zinc-blende GeSi; Tersoff (force field) (remark: without LO-TO splitting); highest Γ-point phonon frequency 447 cm⁻¹ [measured: Si0.5Ge0.5 (diamond-type random alloy, Fd-3m): highest zone-centre phonon 490 cm⁻¹ (film, 300 K, Raman scattering)]
antiperovskite InNNi3; PET-OMAD-S (machine-learned potential) (remark: without LO-TO splitting); highest Γ-point phonon frequency 532 cm⁻¹